DFT results

Au2In2Sb (P-3m1); HSE06 (remark: without LO-TO splitting); ω_max(Γ) 133 cm-1
VCrNi8 (P4/m); SevenNet-0 (machine-learned potential) (remark: without LO-TO splitting); ω_max(Γ) 281 cm-1
MgZn2Te3 (Imm2); PET-OMAD-S+D3(BJ) (machine-learned potential) (remark: without LO-TO splitting); ω_max(Γ) 277 cm-1
W3NbRh2 (Fmm2); GGA-PBEsol (remark: without LO-TO splitting); ω_max(Γ) 339 cm-1
SrCaMgTe3 (C2/c); GGA-PBEsol (remark: without LO-TO splitting); ω_max(Γ) 221 cm-1
Zr2NbAg (P4/mmm); MACE-MPA-0 (machine-learned potential) (remark: without LO-TO splitting); ω_max(Γ) 162 cm-1
YInGe2O7 (C2); r²SCAN (remark: without LO-TO splitting); ω_max(Γ) 918 cm-1
Ag2AsS3 (Imm2); optB88-vdW (remark: without LO-TO splitting); ω_max(Γ) 341 cm-1
IrF5 (C2/c); r²SCAN+rVV10 (remark: without LO-TO splitting); ω_max(Γ) 702 cm-1
AlTa7N8 (Fm-3m); r²SCAN (remark: has imaginary modes; without LO-TO splitting); ω_max(Γ) 612 cm-1
WCo4Al3 (I4/mmm); SevenNet-l3i5 (machine-learned potential) (remark: without LO-TO splitting); ω_max(Γ) 282 cm-1
Mg2ScPd3 (P4/mmm); r²SCAN (remark: without LO-TO splitting); ω_max(Γ) 301 cm-1
tellurobismuthite (Bi2Te3); r²SCANh (remark: without LO-TO splitting); ω_max(Γ) 148 cm-1 [observed: highest zone-centre phonon = 132.1 cm⁻¹ (Raman)]
AgGaCl3Br (P1), +1% uniaxial strain along [100]; HSE06 (remark: without LO-TO splitting); ω_max(Γ) 360 cm-1
Sr6SiO8 (Fm-3m); GGA-PBEsol (remark: without LO-TO splitting); ω_max(Γ) 522 cm-1
La2CuO4 (Cmce); r²SCAN (remark: has imaginary modes; without LO-TO splitting); ω_max(Γ) 659 cm-1 [observed: highest zone-centre phonon = 684 cm⁻¹ (10 K, infrared reflectance with Kramers-Kronig analysis)]